Q: What does HSE06 hybrid DFT give for TaBiSe₄ (space group Pnna)?
A: The calculated smallest direct gap is 0.195 eV.

Q: What does HISS+SOC give for Hg4SSe2Te (space group P-4m2) (on the lattice of Cd4SSe2Te) (remark: doubtful: the gap is so narrow that the bands may be crossed or inverted)?
A: The calculated smallest direct gap is 0.073 eV.

Q: What does GW (G0W0 from HSE06) give for tetradymite-type Sb2SeTe2 (space group R-3m)?
A: The calculated smallest direct gap is 0.379 eV.
Experimentally, it has a band gap of 0.34 eV (296 K, optical transmission).

Q: What does BLYP give for AuRbS₂ (space group Pmmm) (at the lattice parameters of KAuS₂)?
A: The calculated smallest direct gap is 0.953 eV.

Task: estimate the optB88-vdW result for H₃SBr (space group R3m) (+1.5% strain applied along the [11̄00] axis).
Answer: calculated smallest direct gap 4.879 eV

Q: What does HSE06 hybrid DFT give for GaB2N2P (space group I-4m2) (at 3 GPa)?
A: The calculated smallest direct gap is 1.955 eV.

Task: estimate the r²SCAN+rVV10 result for Mg2GeSiO6 (space group Cc) (+2.4% uniaxial strain along [001]).
Answer: calculated smallest direct gap 4.184 eV

Q: What does r²SCAN+D3(BJ) give for ordered In₀.₂₅Ga₀.₅Al₀.₂₅As (space group I4̄)?
A: The calculated smallest direct gap is 1.053 eV.